LiCdInS2 in P3m1 by DFT-r2SCAN → net magnetic moment μ 0.00 μB per atom
gamma-VH₂ in Fm3̄m by DFT-PBEsol → average volume per atom 6.0 A^3/atom; vs lab value: volume = 6.49 Å³/atom (diffraction)
MgOsGa₂ in P4₂/mnm by DFT-PBE → mass per unit volume 7.89 g cm⁻³, energy above the lowest-energy combination of other phases 40 meV atom⁻¹, cohesive energy E_c 3.94 eV/atom, DOS(E_F) 0.66 per eV per atom
BaRu₂Ge₂ in Fddd by r2SCAN, for the best-conducting or the mean polarisation → energy of the lowest-lying plasmon mode for the most conducting or the mean polarization 12.25 eV